Computed values

formula & symmetry & system & theory & remark & result & measured \\
\hline
orthorhombic WIr2Co & Ama2, #40 & - & PBEsol+DMFT & - & Sommerfeld coefficient γ 9.840 mJ/(mol K²) & - \\
melt-quenched amorphous Zr12.6Hf12.3La10.2O65 & - & - & r2SCAN+rVV10 & a learned potential made the glass & phonon entropy at 300 K 2.60 k_B per atom; zero point energy E_ZP 62.3 meV/atom & - \\
trigonal Zr2Rh12Si7 & P-3, #147 & - & r²SCAN & - & distance to the convex hull 5 meV/atom; cohesive energy (E_coh) 6.16 eV per atom; total DOS at the Fermi energy 0.19 per eV per atom; band-structure Sommerfeld coefficient γ_band 9.5 mJ/(mol K²); ρ_calc 8.89 g cm⁻³ & - \\
monoclinic LuOSe & C2/m, #12 & element: Se & r2SCAN, harmonic, at constant volume & - & C_V(298 K) from r2SCAN harmonic phonons 66.0 J/(mol K) & - \\
hexagonal SrIr2Ga9 & P6/mmm, #191 & - & r²SCAN & - & distance to the convex hull 35 meV/atom; cohesive energy (E_coh) 3.90 eV per atom; total DOS at the Fermi energy 0.14 per eV per atom; band-structure Sommerfeld coefficient γ_band 4.0 mJ/(mol K²); ρ_calc 8.12 g cm⁻³; energy of formation including the spin-orbit interaction -0.425 eV per atom & - \\
monoclinic Co3NiAl2 & Cm, #8 & - & PBEsol+DMFT & - & Sommerfeld coefficient γ 41.766 mJ/(mol K²) & - \\
BaAgScSe3 & Cmcm & - & r2SCAN+rVV10 & - & molar heat capacity at constant volume at 50 K 65.4 J/(mol K); molar heat capacity at constant volume at 100 K 113.4 J/(mol K); molar heat capacity at constant volume at 200 K 138.6 J/(mol K); molar heat capacity at constant volume at 298 K 144.6 J/(mol K); molar heat capacity at constant volume at 600 K 148.2 J/(mol K); molar heat capacity at constant volume at 1000 K 149.4 J/(mol K) & - \\
co-substituted AuSn2 (Pt on 3/8 Au sites, Al on 5/16 Sn sites) & - & - & r²SCAN & it fails the test of stability & relative volume of formation 1.68 %; formation energy -0.2965 eV/atom; energy above the convex hull of competing phases 0.1588 eV/atom & - \\
tetragonal InBi & P4/nmm, #129 & - & r2SCAN+rVV10 & - & phonon entropy at 50 K 27.8 J/(mol K); phonon entropy at 100 K 55.8 J/(mol K); phonon entropy at 200 K 88.4 J/(mol K); phonon entropy at 298 K 107.8 J/(mol K); phonon entropy at 600 K 142.4 J/(mol K); phonon entropy at 1000 K 168.0 J/(mol K) & - \\
cubic MnGa4 & Im-3m, #229 & -1% biaxial strain in the (110) plane & PBEsol+DMFT & not the ground state & Sommerfeld coefficient γ 16.730 mJ/(mol K²) & MnGa4 (Im-3m): Sommerfeld coefficient 9.15 mJ/(mol K²) (at low temperatures, by relaxation calorimetry, on several crystals glued together) \\
tetragonal Ti2CrCo(110) & P4/mmm, #123 & 4.2 Å film & PBEsol+DMFT & - & Sommerfeld coefficient γ 13.340 mJ/(mol K²) & - \\
NiCu8Au2 & C2/m & - & r²SCAN & - & distance to the convex hull 38 meV/atom; cohesive energy (E_coh) 3.87 eV per atom; total DOS at the Fermi energy 0.34 per eV per atom; band-structure Sommerfeld coefficient γ_band 8.9 mJ/(mol K²); ρ_calc 11.57 g cm⁻³; energy of formation including the spin-orbit interaction 0.001 eV per atom & - \\
trigonal SrMg2Bi2 & P-3m1, #164 & - & r2SCAN, harmonic, at constant volume & - & C_V(298 K) from r2SCAN harmonic phonons 120.0 J/(mol K) & - \\
orthorhombic Co5Ni3 & Cmmm, #65 & - & PBEsol+DMFT & - & Sommerfeld coefficient γ 164.56 mJ/(mol K²) & - \\
RhB & P63/mmc & - & r²SCAN & - & distance to the convex hull 0.0 meV/atom; cohesive energy (E_coh) 6.25 eV per atom; total DOS at the Fermi energy 0.13 per eV per atom; band-structure Sommerfeld coefficient γ_band 0.60 mJ/(mol K²); ρ_calc 9.35 g cm⁻³ & - \\
tetragonal CoNi12Cu3 & P4/mmm, #123 & - & PBEsol+DMFT & - & Sommerfeld coefficient γ 261.9 mJ/(mol K²) & - \\
double perovskite Sr2InNbO6 & P2_1/c, #14 & - & r²SCAN & - & phonon entropy at 50 K 16 J/(mol K); phonon entropy at 100 K 62 J/(mol K); phonon entropy at 200 K 155 J/(mol K); phonon entropy at 298 K 230 J/(mol K); phonon entropy at 600 K 385 J/(mol K); phonon entropy at 1000 K 508 J/(mol K) & - \\
orthorhombic Sr2Zn3Ga5 & Ibam, #72 & - & r²SCAN & - & distance to the convex hull 5 meV/atom; cohesive energy (E_coh) 2.65 eV per atom; total DOS at the Fermi energy 0.30 per eV per atom; band-structure Sommerfeld coefficient γ_band 7.0 mJ/(mol K²); ρ_calc 5.91 g cm⁻³ & - \\
monoclinic KGdP4O12 & C2/c, #15 & - & r²SCAN & - & molar heat capacity at constant volume at 50 K 56 J/(mol K); molar heat capacity at constant volume at 100 K 130 J/(mol K); molar heat capacity at constant volume at 200 K 227 J/(mol K); molar heat capacity at constant volume at 298 K 290 J/(mol K); molar heat capacity at constant volume at 600 K 382 J/(mol K); molar heat capacity at constant volume at 1000 K 421 J/(mol K) & - \\
cubic BaNi3P3 & Pm-3n, #223 & - & r²SCAN & - & distance to the convex hull 82 meV/atom; cohesive energy (E_coh) 4.46 eV per atom; total DOS at the Fermi energy 0.68 per eV per atom; band-structure Sommerfeld coefficient γ_band 11.13 mJ/(mol K²); ρ_calc 5.56 g cm⁻³ & - \\
8H-BaMnO3 & P63/mmc & - & r2SCAN+U & - & molar heat capacity at constant volume at 50 K 18.0 J/(mol K); molar heat capacity at constant volume at 100 K 41.5 J/(mol K); molar heat capacity at constant volume at 200 K 78.0 J/(mol K); molar heat capacity at constant volume at 298 K 97.5 J/(mol K); molar heat capacity at constant volume at 600 K 116.5 J/(mol K); molar heat capacity at constant volume at 1000 K 121.5 J/(mol K) & - \\
tetragonal La5Au2Sb & I4/mcm, #140 & - & r²SCAN & - & distance to the convex hull 36 meV/atom; cohesive energy (E_coh) 4.46 eV per atom; total DOS at the Fermi energy 0.93 per eV per atom; band-structure Sommerfeld coefficient γ_band 17.60 mJ/(mol K²); ρ_calc 8.12 g cm⁻³; energy of formation including the spin-orbit interaction -0.854 eV per atom & - \\
hexagonal PrCuIn & P-62m, #189 & - & r²SCAN & - & phonon entropy at 50 K 19.2 J/(mol K); phonon entropy at 100 K 54.3 J/(mol K); phonon entropy at 200 K 100.8 J/(mol K); phonon entropy at 298 K 129.6 J/(mol K); phonon entropy at 600 K 181.2 J/(mol K); phonon entropy at 1000 K 219.3 J/(mol K) & - \\
orthorhombic TaMnSi2 & Cmmm, #65 & - & PET-OMat, harmonic, on a structure that the potential relaxed and DFT didn't & - & MLIP ratio of the top to the bottom of the first phonon gap (1 if gapless) 1; MLIP zero-point energy E_ZPE 47.4 meV/atom; vibrational entropy at 298 K by a learned potential 98.4 J/(mol K) & - \\